{"formula": "Mg14ZnNiO16", "sg": "Pmmm, #47", "xc": "r2SCAN+U and HSE06", "electronic permittivity": 3.18, "ionic permittivity": 7.18, "refractive index": 1.78, "birefringence": 0.017, "reflectance below the gap": 0.079, "electronic polarisability [Å³ per formula unit]": 30.0}
{"formula": "BaPr2ZnO5", "sg": "I4/mcm, #140", "xc": "HSE06", "electronic permittivity": 4.17, "refractive index": 2.04, "birefringence": 0.023, "reflectance below the gap": 0.117, "electronic polarisability [Å³ per formula unit]": 16.6}
{"formula": "CuAl2Cr3Se8", "sg": "R3m, #160", "xc": "r2SCAN and PBEsol+U", "electronic permittivity": 12.2, "ionic permittivity": 2.67, "refractive index": 3.49, "birefringence": 0.003, "reflectance below the gap": 0.307, "electronic polarisability [Å³ per formula unit]": 54.4}
{"formula": "MgIn2Se2S2", "sg": "R-3m, #166", "xc": "r2SCAN and r2SCAN+rVV10", "electronic permittivity": 5.78, "ionic permittivity": 4.45, "refractive index": 2.40, "birefringence": 0.018, "reflectance below the gap": 0.170, "electronic polarisability [Å³ per formula unit]": 26.2}
{"formula": "BaGa4O7", "sg": "Pmn2_1, #31", "xc": "HSE06", "electronic permittivity": 3.13, "refractive index": 1.77, "birefringence": 0.013, "reflectance below the gap": 0.077, "electronic polarisability [Å³ per formula unit]": 16.9}
{"formula": "AlPO4 tridymite", "sg": "P6_3mc, #186", "xc": "r²SCAN", "remark": "has imaginary modes", "electronic permittivity": 1.95, "refractive index": 1.40, "birefringence": 0.002, "reflectance below the gap": 0.027, "electronic polarisability [Å³ per formula unit]": 6.04, "highest polar longitudinal frequency [cm-1]": 1289, "measured": "AlPO4 (P3221): electronic permittivity = 2.35 (along c, optical value quoted from Weber's handbook); AlPO4 (berlinite): refractive index = 1.529 (at 589 nm, single tabulated index)"}
{"formula": "ThNCl", "sg": "P4/nmm, #129", "xc": "HSE06", "electronic permittivity": 5.23, "refractive index": 2.29, "birefringence": 0.173, "reflectance below the gap": 0.153, "electronic polarisability [Å³ per formula unit]": 8.19}
{"formula": "La8O8Te3Se", "sg": "P4/mmm, #123", "xc": "r²SCAN", "electronic permittivity": 6.02, "ionic permittivity": 17.4, "refractive index": 2.45, "birefringence": 0.176, "reflectance below the gap": 0.177, "electronic polarisability [Å³ per formula unit]": 65.8}
{"formula": "cubic perovskite CsCaF3", "sg": "Pm-3m", "xc": "HSE06", "electronic permittivity": 2.21, "refractive index": 1.49, "birefringence": 0.000, "reflectance below the gap": 0.038, "electronic polarisability [Å³ per formula unit]": 6.32}
{"formula": "BaIn2F8", "sg": "C2/m, #12", "xc": "HSE06", "electronic permittivity": 2.51, "refractive index": 1.58, "birefringence": 0.023, "reflectance below the gap": 0.051, "electronic polarisability [Å³ per formula unit]": 11.3}
{"formula": "orthorhombic-I HfO2", "xc": "HSE06", "electronic permittivity": 4.44, "refractive index": 2.11, "birefringence": 0.046, "reflectance below the gap": 0.127, "electronic polarisability [Å³ per formula unit]": 4.23, "measured": "HfO2 (phase not stated): electronic permittivity = 4 (refractive index squared), refractive index = 1.95 (infrared)"}
{"formula": "spinel CoCr2O4", "sg": "Fd-3m, #227", "xc": "PBEsol+U", "electronic permittivity": 6.08, "ionic permittivity": 5.14, "refractive index": 2.47, "birefringence": 0.000, "reflectance below the gap": 0.179, "electronic polarisability [Å³ per formula unit]": 10.8}
{"formula": "Mg2NbVO6", "sg": "R3, #146", "xc": "r2SCAN+U and HSE06", "electronic permittivity": 4.40, "ionic permittivity": 21.0, "refractive index": 2.10, "birefringence": 0.021, "reflectance below the gap": 0.126, "electronic polarisability [Å³ per formula unit]": 13.4}
{"formula": "AuAlSe2", "sg": "Ibam, #72", "xc": "r2SCAN and r2SCAN+rVV10", "electronic permittivity": 6.78, "ionic permittivity": 1.40, "refractive index": 2.60, "birefringence": 0.357, "reflectance below the gap": 0.198, "electronic polarisability [Å³ per formula unit]": 15.1}
{"formula": "Ca2La2MgTi3O12", "sg": "P1, #1", "xc": "HSE06", "electronic permittivity": 4.65, "refractive index": 2.16, "birefringence": 0.032, "reflectance below the gap": 0.134, "electronic polarisability [Å³ per formula unit]": 30.8}
{"formula": "HfS2", "sg": "P6_3/mmc, #194", "xc": "HSE06", "electronic permittivity": 6.12, "refractive index": 2.47, "birefringence": 0.765, "reflectance below the gap": 0.180, "electronic polarisability [Å³ per formula unit]": 11.1, "measured": "HfS2 (P-3m1): electronic permittivity = 6.3 (in the basal plane, FTIR micro-reflectance), refractive index = 2.49"}